Hf₃TiB₂C₃ (P3m1)
functional: r²SCAN
volume: 11.2 Å³/atom

WS₈Cl₆ (P1̄)
functional: r2SCAN+rVV10
volume: 25.1 Å³/atom
measured: volume = 25.84 Å³/atom (diffraction)

Sr6Ca6SnSi5 (P-6), -0.75% biaxial strain in the (0001) plane
functional: PET-MAD-S 1.6+D3(BJ) (machine-learned potential)
volume: 30.1 Å³/atom

SrMgPtSi2 (F222)
functional: PET-OMat-S (machine-learned potential)
volume: 19.6 Å³/atom

Au₅Pd (P4/mmm)
functional: PBEsol
volume: 16.6 Å³/atom

MgAl₂Te₄ (I4̄)
functional: N12
volume: 31.9 Å³/atom

MgCdGe (F4̄3m)
functional: r2SCAN+D3(BJ)-ATM+SOC
volume: 21.6 Å³/atom

Ba₂BiInS₅ (Cmc2₁)
functional: LAK
volume: 28.9 Å³/atom
measured: volume = 27.36 Å³/atom (293 K, diffraction)

HfSnPt2Se8 (P2/m)
functional: rVV10
volume: 24.4 Å³/atom

Mg7Ga8SnSe12S8 (Pc)
functional: HSE06+D3
volume: 21.6 Å³/atom

HfO₂ (Pa3̄)
functional: PBEsol
remark: doubtful: two programs disagree under PBEsol
volume: 11.2 Å³/atom
measured: HfO2 (P21/c): volume = 11.53 Å³/atom (diffraction)

NaSc(BH₄)₄ (Cmcm)
functional: r²SCAN
volume: 9.7 Å³/atom

PbLa₄Ti₄O₁₅ (P3̄c1)
functional: r²SCAN
volume: 12.3 Å³/atom

BaSrCd₂F₈ (Cm)
functional: WC
volume: 15.7 Å³/atom

ZnSc₄N₃ (P6₃/mmc)
functional: r²SCAN
volume: 13.6 Å³/atom

BaTaNbF₆ (P312)
functional: PBEsol
volume: 14.8 Å³/atom